Compound, Space group, Functional, Remark, Result, measured
gamma-copper molybdate, -, HSE06, the magnetic order is undecided, largest atomic moment 0.76 μB; magnetisation 0.00 T; lead of parallel spins over the best other order -13 meV per magnetic atom, -
rhombohedral Co4InGe3, R3, r2SCAN, -, largest atomic moment 0.90 μB; magnetisation 0.33 T; size of the spin polarisation at Fermi level 100 %; lead of parallel spins over the best other order 17 meV per magnetic atom, -
monoclinic Ti2NbO5, Cc, r2SCAN+U, -, largest atomic moment 0.65 μB; magnetisation 0.09 T; lead of parallel spins over the best other order -4 meV per magnetic atom, -
RbSn30MoSe32, P1, r2SCAN+rVV10, the magnetic order is undecided, largest atomic moment 1.95 μB; magnetisation 0.02 T; lead of parallel spins over the best other order 0.0 meV per magnetic atom, -
monoclinic LiBa2ZnFeN3, Cc, r2SCAN, -, largest atomic moment 2.90 μB; magnetisation 0.00 T; lead of parallel spins over the best other order -22 meV per magnetic atom, -
tetragonal V3O4, I41/amd, r2SCANh, -, largest atomic moment 1.80 μB; magnetisation 0.00 T; lead of parallel spins over the best other order -83 meV per magnetic atom, -
hexagonal Co3Ir, P63/mmc, r2SCAN, -, largest atomic moment 2.02 μB; magnetisation 1.60 T; size of the spin polarisation at Fermi level 59 %; lead of parallel spins over the best other order 59 meV per magnetic atom, -
hexagonal CeCuSi, P63/mmc, r2SCAN, the magnetic order is undecided, largest atomic moment 0.93 μB; magnetisation 0.20 T; size of the spin polarisation at Fermi level 78 %; lead of parallel spins over the best other order 7 meV per magnetic atom, "ordered moment = 1.25 μB (polycrystal, for Ce, 2.5 K, neutron powder diffraction), saturation moment per atom = 0.4 μB (powder, 4.2 K, magnetization to 35 T extrapolated to zero field)"